First-principles data

| formula | symmetry | system | method | remark | result | observed |
|---|---|---|---|---|---|---|
| Au4LaSn6 | I-42m | - | r2SCAN | - | La 5d projected DOS at the Fermi level (states/eV per La atom) 0.70; La 4f projected DOS at the Fermi level (states/eV per La atom) 0.14; Au 5d projected DOS at the Fermi level (states/eV per Au atom) 0.082; Sn 5s projected DOS at the Fermi level (states/eV per Sn atom) 0.077; Sn 5p projected DOS at the Fermi level (states/eV per Sn atom) 0.50 | - |
| Ru0.5Bi1.5Te3 | R-3m | random solid solution | r2SCAN+rVV10 | - | atomic volume 31.8 Å³/atom | - |
| F6PtSn | C2/m | - | r2SCAN+rVV10 shifted to the HSE06 gap | - | long-wavelength limit of the optical refractive index n∞ 1.63; ε_inf 2.66; real part of the complex refractive index at 589 nm 1.65; birefringence in the long-wavelength limit 0.061; Δn(589 nm) 0.062; V-number 38 | - |
| xenotime ErO4P | - | - | PBE+D3 | - | enthalpy of formation -3.10 eV/atom | formation enthalpy = -1985 kJ/mol (powder, 298 K, oxide-melt drop solution calorimetry) |
| CsV5Se8 | C2/m | - | r2SCAN | - | enthalpy of formation -1.08 eV/atom | - |
| Er3Na4PrS8 | R-3m | - | r2SCAN | - | m*_DOS (electrons) 1.1 mₑ; Nc at 300 K 3e+19 per cm³; energy separation to the next conduction band 0.00 eV; hole mass 1.1 mₑ; hole density-of-states effective mass 2.1 mₑ; effective density of states for holes at T = 300 K 7.7e+19 per cm³ | - |
| SrNi2Ir | Pmmn | - | r2SCAN | - | unscreened Drude plasma frequency ħω_p 2.52 eV; smallest principal Drude plasma energy ħω_p 0.63 eV; lowest bulk plasmon energy 8.22 eV; quasi-static Q_LSPR (−ε1/ε2) at 633 nm 0.23; percentage of solar radiation absorbed by an opaque slab 45 %; luminous transmittance of a 10 nm thick film 29 % | - |
| O8Sn3Ti | C222 | - | LDA | - | computed band gap 2.76 eV | - |
| Fm-3m Pt(111) on I41/amd GdVO4(100) | - | - | r2SCAN+rVV10 with HSE06 band edges | this method failed a lab check: a barrier's change between two metals on one substrate; 4f levels left out | Schottky barrier height for electrons 1.12 eV; Schottky barrier height for holes 3.34 eV | - |
| Ca2GaIrO6 | P21/c | - | r2SCAN | - | RMS atomic displacement (Ca, a axis, 298 K) 0.081 Å; root mean square displacement (RMSD) of Ca along the crystallographic b axis at 298 K 0.078 Å; rms thermal displacement of Ca atoms parallel to c at 298 K 0.080 Å; RMS atomic displacement (Ga, a axis, 298 K) 0.066 Å; root mean square displacement (RMSD) of Ga along the crystallographic b axis at 298 K 0.063 Å; rms thermal displacement of Ga atoms parallel to c at 298 K 0.062 Å | - |
| Bi6O12Se | R-3 | free carriers (electrons) | r2SCAN with spin–orbit coupling | - | peak relaxation-time-normalized power factor at 300 K 10 ×10¹⁰ W/(m K² s); peak relaxation-time-normalized power factor at 600 K 18 ×10¹⁰ W/(m K² s); peak relaxation-time-normalized power factor at 900 K 20 ×10¹⁰ W/(m K² s) | - |
| CuSTe2TlZr | Cmcm | - | r2SCAN+rVV10 | - | interband contribution to ε2 at 3 eV 12; interband contribution to ε2 at 5 eV 8.5 | - |